{"formula": "chalcopyrite zinc tin diarsenide", "case": "uniaxial [001] strain of -0.8%", "observed": "unstrained ZnSnAs2 (I-42d): band gap = 0.7 eV (polycrystal, thermal gap from Arrhenius slope of high-temperature conductivity)", "xc": "evGW0@r2SCAN", "calculated minimum direct band gap [eV]": 0.641}